crystal; symmetry; system; theory; atomic volume [A^3/atom]; experiment
GaTiSbO6; P42nm; -; r2SCANh; 10.5; -
NH4KI2; I41/amd, No. 141; -; r²SCAN; 23.2; -
wolframite-type MgWO4; -; -; r2SCAN0; 10.7; volume = 10.98 Å³/atom (diffraction)
Ag2ZnSiS4; I-4, No. 82; -; r²SCAN; 20.7; -
Cd3AsI2Cl; Pm, No. 6; -; r2SCAN+rVV10; 32.8; -
BaIr2BP; I4mm, No. 107; -; r2SCAN+D3(BJ)-ATM; 18.5; -
Na2BaSi4; Ima2, No. 46; -; r²SCAN; 26.2; volume = 26.21 Å³/atom (296 K, diffraction)
Fe2Pt3Ag; P4/mmm, No. 123; -; r²SCAN; 14.7; -
ordered Cs0.25Rb0.25K0.5I; P2/m, No. 10; pressurized to 2 GPa; PBEsol; 41.7; -
BaIn2O4; P21/c, No. 14; -; r2SCAN+D3; 14.7; volume = 14.68 Å³/atom (diffraction)
Ac2CoSi3; Fmmm, No. 69; -; r²SCAN; 23.1; -
Nd7Co6Al7; P4/mbm, No. 127; -; r²SCAN; 20.0; -
CaLaCu4; P6/mmm, No. 191; -; r²SCAN; 20.1; -
C10H8N2S2; P21/c, No. 14; -; rVV10; 10.5; volume = 10.94 Å³/atom (153 K, diffraction)
Sc2HfN; Immm, No. 71; -; rev-vdW-DF2; 17.8; -
LaZnGa; P4/nmm, No. 129; -; r²SCAN; 23.7; -
ScWFe; Imma, No. 74; -; PBEsol; 15.5; -
Cs4OsH6; Im-3m, No. 229; -; r2SCAN+rVV10; 28.0; -
AgTi4S8; R-3m, No. 166; -; r²SCAN; 20.6; -
D022 VAl3; I4/mmm, No. 139; -; optPBE-vdW; 14.8; -
PrCoSi; P4/nmm, No. 129; -; r2SCAN+rVV10; 19.1; -
Nb6VRh; Pm-3, No. 200; -; r²SCAN; 17.2; -
Mg2Al; Cmcm, No. 63; -; r²SCAN; 20.1; -
Sc6Sn2C; Fm-3m; -; SevenNet-0 (machine-learned potential); 20.3; -